alpha-PbO (P4/nmm): theory against experiment

Volume: calculated: vdW-DF3-opt1 19.89 Å³/atom; MACE-MPA-0+D3(BJ) (machine-learned potential) 20.93 Å³/atom; PBEsol+D3 18.95 Å³/atom; HSE06+D3 19.12 Å³/atom; PBE+D3 21.17 Å³/atom; vdW-DF-cx 20.35 Å³/atom; vdW-DF-C09 19.68 Å³/atom; vdW-DF2 24.15 Å³/atom; r²SCAN+D3(BJ) 20.04 Å³/atom; PBE+D3(BJ) 20.25 Å³/atom; PBEsol+D3(BJ) 18.39 Å³/atom; LDA 18.89 Å³/atom; optB86b-vdW 20.34 Å³/atom; r²SCAN+rVV10 19.83 Å³/atom | expt.: 19.64 Å³/atom (diffraction); 19.68 Å³/atom (77 K, diffraction); 19.84 Å³/atom (diffraction)
Heat capacity at 300 K: calculated: r²SCAN+rVV10 44.4 J/(K mol PbO) | expt.: 45.81 J/(mol K) (heat capacity, red, tetragonal, 298 K); 45.8 J/(mol K) (heat capacity, litharge, 298 K); 10.94 cal/(mol K) (heat capacity, red, 298 K); 46.8 J/(mol K) (heat capacity, litharge, 293 K)